We ran r²SCAN0 on CsLiSO₄ (cesium lithium sulfate) (P31c) and found that its computed smallest direct gap is 8.41 eV, its crystal density is 3.48 g cm⁻³ and its formation energy with respect to competing phases is 9 meV/atom.

We ran HSE06 on Br1 Cl2 I1 Pd2 (P1) and found that its computed smallest direct gap is 1.77 eV.

We ran HSE06 on Cr1 Rb1 Se4 Sn1 (Pm) and found that its computed smallest direct gap is 1.54 eV.

When SmTbMn2O6 (Pmc21) is calculated with r²SCAN+U+rVV10 (remark: 4f levels left out), the computed smallest direct gap is 0.38 eV.

We ran HSE06 on Ti2O3(TeO3) (P21) and found that its computed smallest direct gap is 3.81 eV and its computed band gap with SOC is 3.71 eV.

When Mn2SnVO6 (P1) is calculated with r²SCAN+U, the computed smallest direct gap is 1.16 eV.

We ran PBE on Bi2 Cl7 Tl1 (Cmcm) and found that its computed smallest direct gap is 3.20 eV.

We ran HSE06 on Ge2 O6 Zr1 (P3̄1m) and found that its computed smallest direct gap is 5.54 eV.

We ran r²SCAN+U on Mn2CrF6 (P21/c) and found that its computed smallest direct gap is 2.07 eV.

In experiments on Cs2HfCl6 (Fm-3m), the optical gap is 5.6 eV (powder, photoluminescence excitation maximum of the intrinsic 375 nm emission) and the density is 3.9 g/cm³ (single crystal). We ran HSE06 on Cs₂HfCl₆ (cesium hafnium chloride) (P3̄m1) and found that its computed smallest direct gap is 5.64 eV and its crystal density is 3.68 g cm⁻³.

In the lab, BiOI (P4/nmm) shows a smallest direct gap of 1.94 eV (298 K, optical absorption) and a density of 7.92 g/cm³ (tetragonal, 298 K). When tetragonal bismuth oxyiodide is calculated with r²SCANh, the computed smallest direct gap is 2.74 eV, the crystal density is 7.63 g cm⁻³ and the formation energy with respect to competing phases is -21 meV/atom.

When GaAsO3 (P63mc) is calculated with HSE06, the computed smallest direct gap is 5.14 eV.

We ran HSE06 on Mo1 O6 Sb2 (Fmm2) and found that its computed smallest direct gap is 3.26 eV.

When Cd2 F6 Hg1 (P3̄m1) is calculated with HSE06, the computed smallest direct gap is 3.97 eV.

Measurements on Ba2 In1 Se5 Y1 (Cmc21) find a band gap of 2.31 eV (powder, diffuse reflectance). We ran r²SCAN on Ba2 In1 Se5 Y1 (Cmc2₁) and found that its computed smallest direct gap is 1.63 eV.

We ran HSE06 on alpha-magnesium sulfate and found that its computed smallest direct gap is 7.87 eV.

When Cl3 K1 Ti1 (P6₃/mmc) is calculated with HSE06, the computed smallest direct gap is 2.59 eV.

When Cd1 O4 Tl1 V1 (P6₃) is calculated with r²SCAN, the computed smallest direct gap is 3.68 eV.

When I1 Lu3 O4 (R3̄m) is calculated with HSE06, the computed smallest direct gap is 3.46 eV.

We ran HSE06 on K3Ga4Al5 (I-4m2) and found that its computed smallest direct gap is 0.34 eV.

When B1 Li5 O4 (P2₁/m) is calculated with HSE06, the computed smallest direct gap is 8.01 eV.

When Ca2 Sb1 Te4 Tl1 (Cmmm) is calculated with r²SCAN, the computed smallest direct gap is 0.69 eV.